DFT results

We ran HSE06, on the structure from r2SCAN, of the electrons alone, at long wavelengths on ordered Na0.5Li1.5SO4 (P-3, trigonal) and found that its refractive index in HSE06 is 1.535 and its birefringence in HSE06 is 0.001.
When InCd2Pt2 (P4/mbm, tetragonal) is calculated with DFT-r2SCAN, the net moment is 0.00 μB per atom.
When CdPdMgLi (F-43m, cubic) is calculated with DFT-PBE (remark: without LO-TO splitting), the top optical phonon is 338 cm⁻¹.
When Pb2O(CO3) (P212121) is calculated with r2SCAN+rVV10, the change of the mean refractive index with pressure is 38.09 10⁻³ per GPa, the largest stress-optic coefficient is 11.52 per TPa, the largest acousto-optic figure of merit for longitudinal sound is 90.2 10⁻¹⁵ s³/kg and the largest Brillouin figure n⁷p²/ρv is 744.2 10⁻⁹ m² s/kg.
When AgTiMoS4 (Imma) (no spin) is calculated with DFT-r2SCAN, the volume is 19.1 Å³ per atom.
When La3Ge2Br3 (C2/m, monoclinic) is calculated with r2SCAN+rVV10, the highest plasma frequency is 2.94 eV and the ratio of the highest to the middle plasma frequency is 4.0.
When OsTcWSc (Pmma, orthorhombic) is calculated with DFT-r2SCAN, the energy of formation is -0.31 eV per atom.
We ran DFT-r2SCAN on CaSi2 (P63/mmc) and found that its net moment is 0.00 μB per atom.
We ran r2SCANh on KAsTeO6 (P312, trigonal) and found that its net moment is 0.00 μB per atom.
We ran HSEsol on CuRb2Cl3 (Pnma, orthorhombic) and found that its energy of formation is -1.63 eV per atom.
We ran DFT (LDA) on ordered InP0.75Sb0.25 (P-43m, cubic) and found that its lowest optical phonon at the zone centre (negative if imaginary) is 53.63 cm⁻¹.
We ran r2SCAN+rVV10 on ThPrSbS (P63mc, hexagonal) and found that its shear modulus is 43 GPa and its Young's modulus is 112 GPa.
When hexagonal diamond elemental silicon (P63/mmc, hexagonal) (+1.6% axial strain in the [11-20] direction) is calculated with DFT-PBE, the volume is 20.7 Å³ per atom. As measured, unstrained Si (Fd-3m) has a volume of 20.02 Å³/atom (300 K, diffraction).
When RbCaAs (P4/nmm) is calculated with r2SCAN+rVV10, the volume is 34.4 Å³ per atom.
We ran DFT-HSE06 on LiNaSiF6 (P321, trigonal) and found that its calculated least direct gap is 10.32 eV.
When BePtOs2 (P3m1, trigonal) (spin polarisation off) is calculated with DFT-r2SCAN, the density is 18.56 g/cm³, the cohesive energy is 6.58 eV/atom and the states at Fermi level is 0.52 per eV per atom.
We ran DFT-HSE06 on dipotassium disulfide (Immm, orthorhombic) and found that its calculated band gap is 2.67 eV.
When InCu2Ti (Fm-3m, cubic) (in the TiCu2Al lattice) is calculated with DFT-PBEsol, the elastic constant C44 is 128.9 GPa, the Poisson's ratio (Hill average) is 0.346, the longitudinal speed of sound in a polycrystal is 5.850 km/s, the transverse speed of sound in a polycrystal is 2.838 km/s and the elastic Debye temperature is 401.4 K.
When BiCuCa (P63mc, hexagonal) is calculated with DFT-r2SCAN, the volume is 24.8 Å³ per atom.
When Na2BeFeF6 (Immm) is calculated with r2SCAN+U, the calculated least direct gap is 3.30 eV.
When α-barium aluminum pentafluoride is calculated with DFT-r2SCAN, the net moment is 0.00 μB per atom.
We ran phonons alone in PBEsol, at 300 K on LaMgCu (P-62m) and found that its mean free path of electrons at 300 K is 2.1 nm.
When an anti-CdCl2-type dicesium oxide(11-20) slab (film thickness 10.3 Å) is calculated with TPSS, the surface ionization energy is 2.10 eV.
When NpGa2 (C2/m) is calculated with DFT-r2SCAN, the density is 9.55 g/cm³, the energy above competing phases is 12 meV/atom, the cohesive energy is 3.89 eV/atom and the states at Fermi level is 0.57 per eV per atom.
We ran vdW-DF2 on Ca2NCl (R-3m) (remark: without LO-TO splitting) and found that its top optical phonon is 422 cm⁻¹.
When rock-salt silver monobromide (at 8 GPa) is calculated with GFN1-xTB (tight binding), the volume is 22.5 Å³ per atom. As measured, AgBr (Fm-3m) at ambient pressure has a volume of 24.04 Å³/atom (diffraction).
We ran r2SCAN+rVV10 on Na2CuGaP2 (Pmmn) and found that its volume is 19.3 Å³ per atom.
When Hg3Ga2S2Br4 (Pnnm) is calculated with r2SCAN+rVV10, the energy of formation is -0.65 eV per atom.
When antiperovskite InLu3N (Pm-3m, cubic) is calculated with DFT-PBEsol, the density is 11.02 g/cm³ and the states at Fermi level is 0.36 per eV per atom.
When W2TaCN2 (P-6m2, hexagonal) (in the TaNb2CN2 lattice) is calculated with DFT-PBEsol, the mean distance to the nearest neighbour is 2.221 Å and the mean distance from the W site to its 6 nearest neighbours is 2.218 Å.
We ran DFT-PBE on CdBeSSe (P3m1, trigonal) and found that its hole mass (harmonic mean over directions) is 0.381 m_e.
We ran DFT-PBEsol on CaC2-I (I4/mmm) (+0.5% uniaxial strain along [110]) and found that its lowest optical phonon at the zone centre (negative if imaginary) is 225.1 cm⁻¹.